Simulation summary

According to r2SCAN, Ga4Au4Y3 in Immm, orthorhombic has an energy above the convex hull of 31 meV atom⁻¹, a crystal binding energy relative to isolated atoms of 4.17 eV atom⁻¹, a DOS at the Fermi level of 0.39 per eV per atom, a bare electronic specific heat coefficient γ of 10.1 mJ/(mol K²), a mass density of 9.91 g cm⁻³ and a ΔH_f (incl. SOC) of -0.801 eV atom⁻¹.
At the r2SCAN level, CaMn2Bi2 in P21/m shows a S_vib(50 K) of 41.5 J/(mol K), a S_vib(100 K) of 97.5 J/(mol K), a S_vib(200 K) of 173.5 J/(mol K), a S_vib(298 K) of 221.0 J/(mol K), a S_vib(600 K) of 307.0 J/(mol K) and a S_vib(1000 K) of 370.0 J/(mol K).
At the r2SCAN level, Ruddlesden–Popper Sn2Ba3O7 shows a C_V at 50 K of 56 J/(mol K), a C_V at 100 K of 133 J/(mol K), a C_V at 200 K of 216 J/(mol K), a C_V at 298 K of 251 J/(mol K), a C_V at 600 K of 284 J/(mol K) and a C_V at 1000 K of 294 J/(mol K).
According to r2SCAN, PdRuSrGe2 in I-4m2, tetragonal has an energy above the convex hull of 0.0 meV atom⁻¹, a crystal binding energy relative to isolated atoms of 4.64 eV atom⁻¹, a DOS at the Fermi level of 0.29 per eV per atom, a bare electronic specific heat coefficient γ of 3.45 mJ/(mol K²) and a mass density of 7.54 g cm⁻³.
At the PBEsol+DMFT level, PdZr2Si2 in Immm, orthorhombic (+1% uniaxial strain along [010]) shows a Sommerfeld coefficient of 7.215 mJ/(mol K²).
According to PBEsol+DMFT, VMnFeGa in F-43m has a Sommerfeld coefficient of 17.540 mJ/(mol K²).
At the PBEsol+DMFT level, ZrNbFe2P2 in Pmn21 shows a Sommerfeld coefficient of 9.540 mJ/(mol K²).
At the r2SCAN level, Ni3Ca2Ge2 in Pmma, orthorhombic shows an energy above the convex hull of 0.0 meV atom⁻¹, a crystal binding energy relative to isolated atoms of 4.21 eV atom⁻¹, a DOS at the Fermi level of 0.56 per eV per atom, a bare electronic specific heat coefficient γ of 9.17 mJ/(mol K²) and a mass density of 5.35 g cm⁻³.
According to r2SCAN, InY3O in I4/mmm, tetragonal has an energy above the convex hull of 64 meV atom⁻¹, a crystal binding energy relative to isolated atoms of 5.04 eV atom⁻¹, a DOS at the Fermi level of 0.55 per eV per atom, a bare electronic specific heat coefficient γ of 6.45 mJ/(mol K²) and a mass density of 5.65 g cm⁻³.
According to r²SCAN+rVV10, Mg3In2Se6 in R3 has a S_vib(50 K) of 64 J/(mol K), a S_vib(100 K) of 156 J/(mol K), a S_vib(200 K) of 301 J/(mol K), a S_vib(298 K) of 400 J/(mol K), a S_vib(600 K) of 585 J/(mol K) and a S_vib(1000 K) of 724 J/(mol K).
According to r2SCAN, NiTe2 in Pa-3, cubic has an energy above the convex hull of 63 meV atom⁻¹, a crystal binding energy relative to isolated atoms of 3.23 eV atom⁻¹, a DOS at the Fermi level of 0.16 per eV per atom, a bare electronic specific heat coefficient γ of 1.14 mJ/(mol K²), a mass density of 7.70 g cm⁻³ and a ΔH_f (incl. SOC) of -0.156 eV atom⁻¹. Measurements on NiTe2 (P-3m1) find a Sommerfeld coefficient of 5.7 mJ/(mol K²) (at low temperatures, from the heat capacity, on a single crystal) and a formation enthalpy of -21 kcal/mol (298 K). Measurements on NiTe2 (melonite, P-3m1) find a density of 7.575 g/cm³ (X-ray density).
According to r²SCAN+rVV10, BaAsS3 in Pna21 has an energy above the convex hull of 100 meV atom⁻¹, a crystal binding energy relative to isolated atoms of 3.99 eV atom⁻¹, a DOS at the Fermi level of 0.16 per eV per atom, a bare electronic specific heat coefficient γ of 1.90 mJ/(mol K²) and a mass density of 3.90 g cm⁻³.